{"compound": "tetragonal MgAg2Sn", "space_group": "I4/mmm, No. 139", "method": "DFT-PBE", "formation energy per atom [eV atom⁻¹]": -0.1}
{"compound": "tetragonal osmium diselenide", "space_group": "P4_2/mnm, No. 136", "experiment": "OsSe2 (Pa-3): formation enthalpy = -120.1 kJ/mol, or -0.4149 eV/atom (298.15 K)", "method": "MACE-MPA-0 (machine-learned potential)", "formation energy per atom [eV atom⁻¹]": 0.0}
{"compound": "rhombohedral LiCu3S8", "space_group": "R-3, No. 148", "method": "DFT-r2SCAN", "formation energy per atom [eV atom⁻¹]": -0.3}
{"compound": "Ni3In", "space_group": "Pm-3m", "experiment": "Ni3In (P63/mmc): formation enthalpy = -47.1 kJ/mol (at 298 K)", "method": "DFT-PBEsol", "formation energy per atom [eV atom⁻¹]": -0.1}
{"compound": "tetragonal lanthanum aluminum germanide", "space_group": "P4/nmm, No. 129", "method": "PET-OMat-S (machine-learned potential)", "formation energy per atom [eV atom⁻¹]": -0.5}
{"compound": "rhombohedral ordered GaP0.75As0.25", "space_group": "R3m, No. 160", "method": "DFT-PBEsol", "formation energy per atom [eV atom⁻¹]": -0.4}
{"compound": "ZrMnFePt5", "space_group": "I4mm", "method": "DFT-r2SCAN", "formation energy per atom [eV atom⁻¹]": -0.8}
{"compound": "orthorhombic TiMoB2O8", "space_group": "Pmma, No. 51", "system": "without spin polarization", "method": "DFT-r2SCAN", "formation energy per atom [eV atom⁻¹]": -2.5}
{"compound": "trigonal Ba2SnAs2Se6", "space_group": "P-3, No. 147", "method": "DFT-r2SCAN", "formation energy per atom [eV atom⁻¹]": -1.0}
{"compound": "orthorhombic ordered Cs0.5K0.5Cl", "space_group": "Cmcm, No. 63", "method": "PET-MAD-S 1.6 (machine-learned potential)", "formation energy per atom [eV atom⁻¹]": -2.2}
{"compound": "orthorhombic Na3P11", "space_group": "Pbcn, No. 60", "method": "DFT-HSE06", "formation energy per atom [eV atom⁻¹]": -0.3}
{"compound": "cubic Ag3AuBr4", "space_group": "Pm-3m, No. 221", "method": "r2SCAN+rVV10", "formation energy per atom [eV atom⁻¹]": -0.3}